First-principles data

DFT (r2SCAN) run on Mg2BiSe (R-3m, No. 166) finished: formation energy = -0.78 eV per atom
vdW-DF2 run on InGaSSe2 (R3m, No. 160), free-standing 2D crystal, 3 ML finished: cleavage energy = 0.28 J/m²
PET-MAD-S 1.6 (machine-learned potential) run on titanium disulfide (C2/m, No. 12) finished: volume = 21.9 Å³ per atom; vs experimental value: TiS2 (P-3m1): volume 19.14 Å³/atom (diffraction)
DFT (r2SCAN) run on K2Zn5As4 (Cmcm) finished: field gradient Vzz (K) = 1.48 ×10²¹ V/m², field gradient's asymmetry (K) = 0.46, quadrupole coupling size (K) = 2.16 MHz, highest NQR line (K) = 1.12 MHz
hybrid DFT (HSE06) run on La8Sc7InO24 (P-1) finished: magnetic moment = 0.00 μB per atom
DFT (PBEsol) run on ferrous sulfate (C2/c, No. 15) finished: formation energy = -1.23 eV per atom; vs experimental value: FeSO4 (phase not stated): formation enthalpy -928.4 kJ/mol (298 K)
DFT (r2SCAN) run on famatinite-type In3GaAs4 (I-42m) finished: lattice constant a = 6.000 Å, lattice constant c = 11.98 Å, density = 5.498 g/cm³, mean distance to the nearest neighbour = 2.535 Å
r²SCAN with HSE06 band edges run on wolframite indium niobate, point defect O_{i}, growth conditions giving the lowest defect formation energy (remark: further charges may be stable) finished: formation energy with Fermi level in mid gap = 2.88 eV
r²SCAN+rVV10 with HSE06 band edges run on Cmcm YGe(111) contact to I4/mmm Ca4As2O(001) (remark: this method failed a lab check: a barrier's change between two metals on one substrate) finished: electron barrier = 0.541 eV, hole barrier = 1.32 eV
DFT (r2SCAN) run on LaNi2Sn2 (I4/mmm, No. 139) finished: colour CIELAB (L*) = 70, colour CIELAB (a*) = -3, colour CIELAB (b*) = 6, colour CIELAB (C*) = 7
r²SCAN+rVV10 run on AlI2Cl (Cm, No. 8) finished: hole mass (along b) = 0.38 m_e, hole mass (at 21° from [10−1]) = 5.8 m_e, hole mass (at 25° from the normal to the bc plane) = 11 m_e
DFT (r2SCAN) run on SrPt5Si2 (Immm, No. 71) finished: mean Bader basin volume (Sr) = 16.8 Å³, mean Bader basin volume (Pt) = 20.2 Å³, mean Bader basin volume (Si) = 9.4 Å³
r²SCAN shifted to the HSE06 gap run on PdPO4·H2O (C2/c, No. 15) finished: refractive index at long wavelengths = 2.08, electronic permittivity = 4.33, refractive index at 589 nm = 2.25, birefringence at long wavelengths = 0.102, birefringence at 589 nm = 0.240, Abbe number = 5.6
r²SCAN+rVV10 run on La3PTe2 (Immm, No. 71) finished: calculated band gap with spin-orbit coupling = 0.00 eV
PET-OMat-S+D3(BJ) (machine-learned potential) run on OsHBr6 (C2/m, No. 12) finished: formation energy = -0.41 eV per atom
DFT (r2SCAN) run on Nb5W2Mo5 (C2/m) finished: permittivity at 633 nm (ε1) = -3.0, permittivity at 633 nm (ε2) = 26
r²SCAN with HSE06 band edges run on zinc selenite (Pnma, No. 62), point defect O_{i}, growth conditions giving the lowest defect formation energy (remark: further charges may be stable) finished: formation energy with Fermi level in mid gap = 2.69 eV
DFT (LDA) run on WNi8 (I4/mmm, No. 139) finished: density of states within about 0.2 eV of the Fermi level = 1.200 states/eV per atom
r²SCAN+rVV10 run on Rb2TeS (Pnma) finished: formation energy = -1.08 eV per atom
DFT (r2SCAN) run on hexagonal perovskite rubidium magnesium hydride (P63/mmc, No. 194) finished: shear modulus = 27.7 GPa, Young's modulus = 64.4 GPa, Poisson ratio = 0.16, density = 2.63 g/cm³, hydrostatic bulk modulus = 32.0 GPa, universal anisotropy index = 0.12
r²SCAN+SOC run on Ti2ZnGa (P4/mmm, No. 123) finished: density of states within about 0.2 eV of the Fermi level = 0.828 states/eV per atom, mean Fermi velocity = 3.208 10⁵ m/s
MS0 run on YOH (R-3m, No. 166) finished: volume = 12.6 Å³ per atom
r²SCAN+rVV10 run on Pr2Br5 (P21/m, No. 11) finished: mean Bader charge (Pr) = 1.79 e, mean Bader charge (Br) = -0.72 e
r²SCAN+U shifted to the HSE06 gap run on Tl2CdCoF6 (R-3m, No. 166) finished: refractive index at long wavelengths = 1.80, electronic permittivity = 3.23, refractive index at 589 nm = 1.83, Abbe number = 33, onset of direct absorption at 1 per μm = 4.97 eV, calculated onset above band gap = 1.00 eV
DFT (r2SCAN) run on ZrPdAgZn (F-43m, No. 216) finished: permittivity at 633 nm (ε1) = 2.8, permittivity at 633 nm (ε2) = 11
DFT (r2SCAN) run on BaPd2GeAs (I4/mmm, No. 139) finished: field gradient's asymmetry (As) = 0.00, quadrupole coupling size (As) = 86.5 MHz, highest NQR line (As) = 43.3 MHz
DFT (r2SCAN) run on Sr5Ga5Bi (P-6m2, No. 187) finished: volume = 27.9 Å³ per atom
DFT (r2SCAN) run on Sc6Sn2O(02-21) surface (P-3m1, No. 164) finished: work function = 3.37 eV
hybrid DFT (HSE06) run on theta-Al2O3 (C2/m), C on O's site, site 4i at 0.5 0 0.76 (remark: further charges may be stable) finished: transition level above valence band (+4/+3) = 1.14 eV, transition level below conduction band (+4/+3) = 5.45 eV, transition level above valence band (+3/+1) = 1.70 eV, transition level below conduction band (+3/+1) = 4.88 eV, transition level above valence band (+1/0) = 2.15 eV, transition level below conduction band (+1/0) = 4.43 eV
DFT (r2SCAN) run on ZrNbW (Imma, No. 74) finished: electrons per atom (filled shells, Zr 4d) = 2.9, band centre from the Fermi level (filled shells, Zr 4d) = -1.21 eV, electrons per atom (filled shells, Nb 4d) = 4.3, band centre from the Fermi level (filled shells, Nb 4d) = -1.67 eV, electrons per atom (filled shells, W 5d) = 5.0, band centre from the Fermi level (filled shells, W 5d) = -1.76 eV
r²SCAN+rVV10 run on I4/mcm Nb5Si3(100) on top of C2/m Y2Si2O7(110) (remark: this method failed a lab check: work of separation) finished: work of separation = 1.54 J/m²
r²SCAN+U run on NiScAlO4 (Imma, No. 74) finished: formation energy = -2.93 eV per atom